- VC (Fm-3m, Z = 4): volume of the conventional unit cell (measured) 72 Å³
- KTlC4N4 (I41/a, 40 atoms per cell, 295 K, diffraction): volume of the conventional unit cell (measured) 854 Å³